trigonal Ba2Mn2F11 (P32) was studied in r²SCAN+U, where its net magnetization equals 0.37 T. SrAgGaGe2 (I-4m2) was studied in OFR2, where its D(E) averaged from about 0.2 eV below to about 0.2 eV above E_F equals 0.253 states/eV per atom. tetragonal La2AgZn4Ge3 (P-4m2) was studied in r²SCAN, where its L* equals 79, its a* value equals 0.00, its yellowness (b*) equals 0.00 and its CIELAB chroma equals 1. monoclinic SrOsO5 (Cc) was studied in r²SCAN, where its E_hull equals 45 meV per atom, its cohesive energy (E_coh) equals 5.11 eV/atom, its mass density equals 5.88 g/cm^3 and its formation energy with SOC equals -1.665 eV/atom. Within r²SCAN, ZrV4Mn5 (P4/mmm) is found to have a zirconium 4d density of states at the Fermi energy per eV per zirconium atom of 0.74, a vanadium 3d density of states at the Fermi energy per eV per vanadium atom of 0.66 and a manganese 3d density of states at the Fermi energy per eV per manganese atom of 0.36. Within r²SCAN, rhombohedral YZr3Zn4 (R-3m) is found to have a DOS at the Fermi level of 0.63 per eV per atom. trigonal YSiTe3 (P-31m) (at 600 K) was studied in r²SCAN+rVV10, where its frequency at 50% cumulative lattice thermal conductivity equals 32 cm^-1 and its frequency at 90% cumulative lattice thermal conductivity equals 66 cm^-1. Within r²SCAN+rVV10, tetragonal La4CuAu2Sb8 (I-42m) is found to have a formation energy per atom of -0.9 eV/atom. RbCeHgSe3 (Cmcm) was studied in r²SCAN+rVV10, where its E_hull equals 0.0 meV per atom, its cohesive energy (E_coh) equals 3.78 eV/atom, its mass density equals 5.95 g/cm^3 and its formation energy with SOC equals -1.446 eV/atom. Within r²SCAN+U, triclinic Tl2Mn(H2P2O7)2·2H2O (P-1) is found to have an average manganese spin moment with its induced spin polarisation included of 5 μ_B. tetragonal MnGa2Se4 (I-4) (-3.6% biaxial strain in the (001) plane, other dimensions held) was studied in PBEsol, where its largest atomic spin magnetic moment equals 4.100 μ_B, its E_strain equals 17.02 meV per atom and its mean in-plane stress σ_∥ (positive = tensile) equals -3.446 GPa. In experiments on unstrained MnGa2Se4 (I-4), the ordered moment is 4.8 μB (for Mn, neutron powder diffraction at 4.2 and 3 K). BaTi4(PO4)6 (R-3) was studied in HSE06, where its electronic part of the relative permittivity (ε_el) equals 3.29, its refractive index n equals 1.81, its n_max − n_min equals 0.031, its reflectivity below the band gap equals 0.084 and its α_e equals 47.8 Å³ per formula unit. orthorhombic PrNiGa2 (Cmmm) was studied in r²SCAN, where its modulus of rigidity equals 53.5 GPa, its modulus of elasticity equals 135 GPa, its Poisson ratio (ν) equals 0.26, its mass density equals 7.34 g/cm^3, its bulk modulus −V(∂P/∂V) equals 95.5 GPa and its universal elastic anisotropy index equals 0.23. monoclinic TlCaVS4 (P21/m) was studied in r²SCAN+rVV10, where its cell volume per atom equals 25 Å^3/atom. C2H8MgN2O4S2 (P21/c) (at 4 GPa) was studied in HSE06+D3, where its cell volume per atom equals 10 Å^3/atom. As measured, C2H8MgN2O4S2 (P21/c) at ambient pressure has a volume of 12.83 Å³/atom (diffraction). Within r²SCAN+U, trigonal La3Al2MoO9 (P-3m1) is found to have an occupation n_5d per La atom of 1.1, an occupied La 5d band centre relative to the VBM of -4.61 eV, an occupation n_4f per La atom of 0.2, an occupied La 4f band centre relative to the VBM of -3.49 eV, an occupation n_3p per Al atom of 0.6 and an occupied Al 3p band centre relative to the VBM of -5.92 eV. Within r²SCAN, tetragonal URu2Rh (P4/mmm) is found to have a hyperbolic bandwidth of 0.00 eV and a mean imaginary dielectric constant ε₂ due to interband transitions at wavelengths of 800 to 2500 nm of 51. Within r²SCAN, monoclinic CdZn2S3 (Cc) (at 600 K) is found to have an intragranular κ_lat along the a axis (grain size 100 nm) of 2.5 W m-1 K-1, a κ_L ∥ b (within one 100 nm grain) of 2.2 W m-1 K-1 and a phonon thermal conductivity in the c direction inside one 100 nm grain of 2.4 W m-1 K-1. hexagonal Pb2Sc7N6 (P63/mmc) was studied in r²SCAN+rVV10, where its net magnetic moment μ equals 0.0 μB/atom. monoclinic BaIn2Sn8 (C2/m) was studied in r²SCAN, where its absolute value of the nuclear quadrupole coupling constant of indium equals 181 MHz and its highest In NQR frequency equals 29.4 MHz. NaHCl2 (Pnnm) was studied in PBEsol, where its cell volume per atom equals 21 Å^3/atom. tetragonal SnGeO4 (I41md) was studied in r²SCAN, where its electronic band gap at the r2SCAN level without SOC equals 1.92 eV. cubic Fe3Co5 (Im-3m) was studied in r²SCAN, where its modulus of rigidity equals 112 GPa, its modulus of elasticity equals 284 GPa, its Poisson ratio (ν) equals 0.27, its mass density equals 8.49 g/cm^3, its bulk modulus −V(∂P/∂V) equals 202 GPa and its universal elastic anisotropy index equals 0.70. Within LDA, cubic LiTaPtZn (F-43m) is found to have a cell volume per atom of 14 Å^3/atom. Within r²SCAN, SrCa3Ti4O12 (Pm) is found to have a heat capacity per unit mass at constant volume and 298 K of 0.663 kJ/(kg K). Within PBEsol, orthorhombic Sc5Bi2 (Pnma) is found to have a formation energy per atom of -0.3 eV/atom. FeGaRuO6 (P-31c) (at 300 K) was studied in r²SCAN+U, where its median free path of the heat carriers equals 31 nm, its median group velocity of heat-carrying phonons equals 3.6 km/s and its median τ of heat-carrying phonons equals 6.1 ps. trigonal SrAl2Si2 (10-10) (P-3m1) (outermost layer a half layer of Sr, subsurface AlSi) was studied in r²SCAN, where its workfunction equals 2.5 eV. Within r²SCAN, trigonal Ba2PI (P-3m1) is found to have an electron effective mass of 0.64 m_e. Within r²SCAN, monoclinic Ba3Ag2Sn2 (C2/m) is found to have a DOS at the Fermi level of 0.57 per eV per atom. Within r²SCAN with HSE06 band edges, Na(i) in beta-NaGaO2 (in the growth that favours it most) is found to have a formation energy E_f of the defect with charge +1 for a Fermi level at the top of the valence band of -2.87 eV and a formation energy E_f of the defect with charge 0 for a Fermi level at the top of the valence band of 1.66 eV. Within r²SCAN with HSE06 band edges, Co(i) in fluorite CeO2 (in the growth that favours it most) (remark: further charges may be stable) is found to have a formation energy with the Fermi level at midgap of 0.42 eV.